First-principles data

orthorhombic C6H5CuOS (space group P212121, orthorhombic) was studied in r2SCAN+rVV10, where its ΔE_hull equals 207 meV/atom, its E_coh equals 4.99 eV atom⁻¹ and its ρ equals 2.21 g/cm3.

Within DFT-r2SCAN, tetragonal Ru2IrGa4 (space group I4/mmm, tetragonal) is found to have an ε_1 at 633 nm of 5.2 and a dielectric loss factor ε″ at 633 nm wavelength of 29.

Mn4SiO7 (space group P63) (at 600 K) was studied in r2SCAN+U, where its frequency at 50% cumulative lattice thermal conductivity equals 67 cm-1 and its frequency at 90% cumulative lattice thermal conductivity equals 261 cm-1.

Within r2SCAN+rVV10, C10H8CdClN3S (space group P-1) is found to have an E(VB) − E(VB−1) of 0.00 eV.

Within r2SCAN+U, monoclinic Ca3Mn2Si4O14 (space group C2/c, monoclinic) is found to have an rms atomic displacement of calcium per Cartesian direction at 0 K of 0.051 angstrom, an rms atomic displacement of manganese per Cartesian direction at 0 K of 0.039 angstrom, an rms atomic displacement of silicon per Cartesian direction at 0 K of 0.042 angstrom and an rms atomic displacement of oxygen per Cartesian direction at 0 K of 0.057 angstrom.

Within DFT-r2SCAN, tetragonal Ca5Zn4In (space group P4/mmm, tetragonal) is found to have a volume-specific absorption cross-section σ_abs/V of a small sphere in H₂O (400–700 nm) of 30 μm²/μm³ and a volume-specific absorption cross-section σ_abs/V of a small sphere in H₂O (700–1350 nm) of 7.8 μm²/μm³.

WN(0001) [P-6m2] deposited on YScO3(110) [Pnma] was studied in r2SCAN+rVV10 (remark: this method failed a lab check: work of separation), where its interfacial work of separation equals 2.57 J m⁻².

Within r2SCAN+D3(BJ), an atomically thin sheet of rhombohedral MgPt3O8 (space group R-3m, rhombohedral) (1 layer) is found to have an avg. NN distance r_NN of 1.994 angstrom, a z_max − z_min of the atomic positions of 1.971 angstrom and a lattice parameter along the a axis of 6.161 angstrom.

monoclinic indium oxide (space group C2/m, monoclinic) was studied in PET-OMat-S (machine-learned potential) (remark: without LO-TO splitting), where its highest Γ-point phonon frequency equals 602 cm-1. In experiments on In2O3 (Ia-3), the highest zone-centre phonon is 636 cm⁻¹ (at 10 K, by Raman spectroscopy, on a single crystal).

Within DFT-r2SCAN, YScCoRu (space group F-43m) is found to have a paramagnetic Curie–Weiss temperature of -389 K.

Within r2SCAN+rVV10 shifted to the HSE06 gap, tetragonal Cs2CuAuI6 (space group I4/mmm, tetragonal) is found to have a long-wavelength limit of the optical refractive index n_∞ of 3.08, an optical dielectric constant of 9.49, a long-wavelength refractive-index anisotropy of 1.205, a 589 nm birefringence of 0.929 and a direct optical absorption onset E_onset at 1 μm⁻¹ of 1.08 eV.

Within DFT-r2SCAN, hexagonal MgAg2In (space group P63/mmc, hexagonal) is found to have a 4d-projected electron count per Ag site in the occupied bands of 9.8, a barycentre of the filled part of the Ag 4d band referenced to the Fermi energy of -5.31 eV, a 5s-projected electron count per In site in the occupied bands of 1.5, a barycentre of the filled part of the In 5s band referenced to the Fermi energy of -5.73 eV, a 5p-projected electron count per In site in the occupied bands of 2.8 and a barycentre of the filled part of the In 5p band referenced to the Fermi energy of -2.85 eV.

Within rVV10, β-indium monoselenide (space group P63/mmc, hexagonal) (+2% uniaxial strain along [0001]) is found to have a cell volume per atom of 31.3 Å^3/atom.

Within MS0, rhombohedral Cs2SrS2O8 (space group R-3m, rhombohedral) is found to have a cell volume per atom of 17.0 Å^3/atom.

Within DFT-PBEsol, rhombohedral BeMg3S2Te2 (space group R3m, rhombohedral) is found to have a cell volume per atom of 24.9 Å^3/atom.

hexagonal NdCuIn (space group P-62m, hexagonal) was studied in DFT-r2SCAN, where its shear modulus μ equals 26.6 GPa, its tensile modulus equals 71.4 GPa, its ν equals 0.34, its ρ equals 7.96 g/cm3, its bulk modulus (K) equals 74.2 GPa and its universal anisotropy factor A_U equals 4.9.